scheelite strontium tungstate, ion: Mn2+ by a hybrid's calculation of manganese's light (HSE06 ΔSCF on r2SCAN+U's structure, scaled to measurement) -> energy of Mn²⁺'s emission 2.35 eV